When GaBPSb (P3m1) is calculated with PBE, the computed smallest direct gap is 0.777 eV.

We ran HSE06@PBE on the (10-10) surface plane of wurtzite InP (P6_3mc) (film 7.1 angstroms in thickness) and found that its computed smallest direct gap is 1.931 eV. In experiments on InP (P63mc), the band gap is 1.42 eV (nanostructure, 300 K, photoluminescence).

We ran PBE0@PBE on Al2PSb (P-4m2) (at 1 GPa) and found that its computed smallest direct gap is 1.863 eV.

We ran r2SCAN+D3(BJ) on rutile MgF2 (P4_2/mnm) (under biaxial strain of -1.2% in the (001) plane) and found that its computed smallest direct gap is 8.230 eV. In the lab, unstrained MgF2 (P42/mnm) shows an optical gap of 11.8 eV (single crystal, approximate one-photon absorption edge).

When β-Sn3N4 (P63/m) (-3% uniaxial strain along [0001]) is calculated with PBE0@PBE, the computed smallest direct gap is 1.970 eV. Experimentally, unstrained Sn3N4 (Fd-3m) has a band gap of 1.6 eV (powder, soft X-ray absorption and emission spectroscopy).

When AlBN2 (R3m) is calculated with PBE0@PBE, the computed smallest direct gap is 5.997 eV.

When BaCaHf2O6 (P4/mmm) (same cell size and shape as SrCaHf2O6) is calculated with PBEsol, the computed smallest direct gap is 3.678 eV.

When a two-dimensional structure of WMo2S6 (Cm) (layer number N = 1) is calculated with optB88-vdW, the computed smallest direct gap is 1.717 eV.

We ran PBEsol on wurtzite BP and found that its computed smallest direct gap is 2.684 eV. In experiments on BP (F-43m), the smallest direct gap is 4.25 eV (film, photo- and electroreflectance).

We ran WC on BeZnSe2 (R3m) (under biaxial strain of +1% in the (0001) plane) and found that its computed smallest direct gap is 2.188 eV.

We ran r²SCAN on Nowotny–Juza LiZnN (15 GPa) and found that its computed smallest direct gap is 1.520 eV. Experimentally, LiZnN (F-43m) at ambient pressure has a band gap of 1.91 eV (at an unstated temperature).

When rock-salt MgS (Fm-3m) (uniaxial [110] strain of +3%, laterally clamped) is calculated with HSE06@PBE, the computed smallest direct gap is 4.534 eV.

When a sheet of Sb2Se3 (-2% biaxial strain in its plane) is calculated with HSE06, the computed smallest direct gap is 1.379 eV.

We ran PBE+D4 on magnesite (MgCO3) (under biaxial strain of -0.5% in the (0001) plane) and found that its computed smallest direct gap is 5.544 eV.

When Si2As2O (Cmc21) is calculated with PBE0@PBE, the computed smallest direct gap is 2.520 eV.

When SiGe (Cm) (under uniaxial strain of -3% in the [100] direction) is calculated with GFN1-xTB (tight binding), the computed smallest direct gap is 0.427 eV.

We ran GW (G₀W₀@PBE) on wurtzite ZnSe (P6_3mc) (under biaxial strain of +3% in the (0001) plane) and found that its computed smallest direct gap is 2.156 eV. Experimentally, unstrained ZnSe (wurtzite, P63mc) has a band gap of 2.8 eV (300 K, direct).

We ran LAK on MgO (Fm-3m) (+0.8% uniaxial strain along [001]) and found that its computed smallest direct gap is 5.885 eV. In experiments on unstrained MgO (Fm-3m), the band gap is 7.7 eV (approximate).

When a two-dimensional structure of rhombohedral WS2 (thickness of 4 layers) is calculated with PBE, the computed smallest direct gap is 1.681 eV. In the lab, bulk WS2 (3R, R3m) shows a smallest direct gap of 2.06 eV (77 K, A exciton transition energy, exciton binding not added).

We ran HSE06 on wurtzite CdSe (under biaxial strain of -0.75% in the (0001) plane) and found that its computed smallest direct gap is 1.623 eV. Experiment gives unstrained CdSe (P63mc) a band gap of 1.74 eV (300 K).

We ran PBE0@PBE on KTaO3 (Pm-3m) (+2.4% biaxial strain in the (001) plane, other dimensions held) and found that its computed smallest direct gap is 5.065 eV. In experiments on unstrained KTaO3 (Pm-3m), the smallest direct gap is 4.35 eV (single crystal, spectroscopic ellipsometry).

When SnSi3 (Fmm2) (+1% biaxial strain in the (001) plane) is calculated with LDA (remark: doubtful: the gap is so narrow that the bands may be crossed or inverted), the computed smallest direct gap is 0.269 eV.

We ran GW (G₀W₀@LDA) on c-BAs and found that its computed smallest direct gap is 4.186 eV. When it is measured, the smallest direct gap is 4.12 eV (zinc blende, 300 K, spectroscopic ellipsometry).

When Ga3AlP4 (I-42m) (same cell size and shape as Ga3AlAs4) is calculated with HSE06@PBE, the computed smallest direct gap is 1.970 eV.